γ-Ge3N4 [Fd-3m] by HSE06 → high-frequency dielectric constant 6.02, refraction index 2.45, birefringence magnitude 0.000, normal-incidence reflectance below the band gap 0.177, electronic polarizability αe 10.4 Å³ per formula unit [experiment: refractive index 2.4 (Brillouin scattering combined with laser ultrasonics)]
CsK4I5 [Immm] by r²SCAN+rVV10 (remark: without LO-TO splitting) → highest-frequency Γ mode without LO–TO splitting 127 cm⁻¹
Hg0.4375Mg0.5625S0.4375Te0.5625/GaSb, pseudomorphic on GaSb(110) by HSE06 with spin–orbit coupling (remark: this method failed a lab check: barrier for electrons) → ΔEc (GaSb relative to Hg0.4375Mg0.5625S0.4375Te0.5625) 0.302 eV
CdZn3Se4 [I-42m] by r²SCAN → theoretical density 5.37 g/cm^3, formation energy ΔEcp relative to the most competing phases 8 meV/atom, cohesive energy 2.77 eV/atom
Y2Ni3RuGa4 [P-4m2] by r²SCAN → Vzz(Y) -0.82 ×10²¹ V/m², yttrium electric field gradient (EFG) asymmetry parameter 0.34, Vzz(Ru) 6.49 ×10²¹ V/m², ruthenium electric field gradient (EFG) asymmetry parameter 0.00, Ru NQCC (absolute value) 72.2 MHz, position of the highest-frequency peak in the ruthenium NQR spectrum 21.6 MHz
Na6Ni3MnSb2O12 [P2] by r²SCAN+U → distance to the convex hull 4 meV/atom, theoretical density 5.04 g/cm^3, formation energy with SOC -1.780 eV/atom
La4N2S3 [C2/c] by r²SCAN → elastic constant C44 30.4 GPa, elastic constant C55 40.4 GPa, elastic constant C66 34.4 GPa, elastic constant C15 1.0 GPa, elastic constant C25 -12.1 GPa, elastic constant C35 -10.8 GPa
ScPdIn5 [P4/mmm] by r²SCAN → width of the hyperbolic frequency range 0.00 eV, mean ε2 over 800–2500 nm (interband only, no Drude term) 33